Calculated properties

Calculations on alpha-GaN with r2SCAN meta-GGA yield an equilibrium volume at 300 K of 11.47 Å³ per atom, a crystal density (300 K) of 6.06 g/cm3, a B_static of 197 GPa, a bulk modulus B at 0 K of 192 GPa, a bulk modulus B at 300 K of 191 GPa and a heat capacity at constant pressure (T = 300 K) of 35.2 J/(mol K). As measured, it has a volume of 11.52 Å³/atom (diffraction), a density of 6.095 g/cm³, a bulk modulus of 188 GPa (hexagonal) and a heat capacity of 36.8 J/(mol K) (wurtzite, 300 K). With r2SCAN meta-GGA, we obtain for Ni₄P₄Ta₅ (space group No. 87) an equilibrium volume at 300 K of 13.29 Å³ per atom, a crystal density (300 K) of 12.14 g/cm3, a B_static of 241 GPa, a bulk modulus B at 0 K of 237 GPa, a bulk modulus B at 300 K of 232 GPa and a heat capacity at constant pressure (T = 300 K) of 296 J/(mol K).